At the RPBE level, trigonal GaAlP₂ in P3m1, No. 156 shows a mean atomic volume of 21.6 Å^3/atom. According to r²SCAN+rVV10, triclinic H₄P₂O₇ in P1, No. 1 has a density ρ of 1.93 g cm⁻³ and a cohesive energy Ec of 4.52 eV/atom. According to r²SCAN+rVV10, monoclinic SrScF₅ in C2/c, No. 15 has a density ρ of 3.20 g cm⁻³ and a cohesive energy Ec of 5.76 eV/atom. According to r²SCAN+U+rVV10, LiNiO2 in C2/m has a mean atomic volume of 8.3 Å^3/atom. At the HSEsol level, tetragonal KInTe₂ in I4̄m2, No. 119 shows a calculated band gap Eg of 1.34 eV. According to DFT-r2SCAN, Eu2InTaO6 in P21/c has an E_form of -2.94 eV/atom. According to DD-r²SCANH with spin-orbit coupling, orthorhombic TiGe₂O₆ in Pmn2₁, No. 31 has a calculated band gap Eg of 4.01 eV. At the DFT-r2SCAN level, monoclinic Zn₃Ga₂Te₂O₁₂ in C2, No. 5 shows a mean atomic volume of 11.8 Å^3/atom. According to DFT-PBE, tetragonal BaSe₃ in P4̄2₁m, No. 113 has an E_form of -1.06 eV/atom. According to r²SCAN+rVV10, monoclinic Cs₂GeSe₃ in C2/m, No. 12 has an E_form of -1.07 eV/atom. At the DFT-HSE06 level, hexagonal Ac₃AgSnS₇ in P6₃, No. 173 shows an E_form of -1.73 eV/atom. According to PET-OMat-S (machine-learned potential), monoclinic Pb₂Si₄C₃Ge₃ in Cm, No. 8 has a mean atomic volume of 19.3 Å^3/atom. At the DFT-PBEsol level, NaCl-type ScAs (under an applied pressure of 2 GPa) shows an electron-phonon resistivity at 300 K of 13.0 uOhm cm. In experiments on ScAs (Fm-3m) at ambient pressure, the resistivity is 219 μΩ cm (powder, 300 K, four-lead). According to r²SCAN+rVV10, monoclinic Eu₂SiO₃S in C2/m, No. 12 has an E_form of -2.92 eV/atom. According to r²SCAN+rVV10, monoclinic Hg₂IBr₃ in C2, No. 5 has a density ρ of 6.16 g cm⁻³, an energy above the lowest-energy combination of other phases of 38 meV/atom and a cohesive energy Ec of 1.68 eV/atom. At the r²SCAN+rVV10 level, rhombohedral KVBr₆ in R3̄, No. 148 (remark: without LO-TO splitting) shows a top zone-centre optical mode of 212 cm⁻¹.